crystal	space group	case	theory	result	observed
CaSb2Zn2	P-3m1, #164	-	PBEsol	mean density of states in a window of roughly ±0.2 eV centred on EF 0.049 states/eV per atom; elastic stiffness c11 92.47 GPa; elastic stiffness c12 36.43 GPa; elastic stiffness c13 29.25 GPa; elastic stiffness c33 77.32 GPa; elastic stiffness c44 -1.63 GPa	-
fcc Ir	Fm-3m, #225	[001] axis strained by +3.6%, remaining dimensions unchanged	AM05	mean density of states in a window of roughly ±0.2 eV centred on EF 0.960 states/eV per atom; mean Fermi speed 7.607 10⁵ m/s; free-carrier plasma energy averaged over all directions 10.32 eV; basal-plane Drude plasma energy ħω_p 10.25 eV; c-axis unscreened plasma energy 10.45 eV; direction-averaged ρλ 3.775 10⁻¹⁶ Ω m²	Ir (Fm-3m): product of resistivity and mean free path = 3.8 10⁻¹⁶ Ω m² (film, 295 K, by Fuchs' model, Fuchs-Sondheimer fit of resistivity against thickness)
AlCo2Mo	P4/mmm, #123	-	r2SCAN	mean density of states in a window of roughly ±0.2 eV centred on EF 0.381 states/eV per atom; mean Fermi speed 4.594 10⁵ m/s; G_VRH 150.7 GPa; E_VRH 373.2 GPa; elastic stiffness c11 460.2 GPa; elastic stiffness c12 105.2 GPa	-
alpha-Sn	Fd-3m, #227	(001)-plane biaxial strain: +1.5%	rSCAN	mean density of states in a window of roughly ±0.2 eV centred on EF 0.037 states/eV per atom	-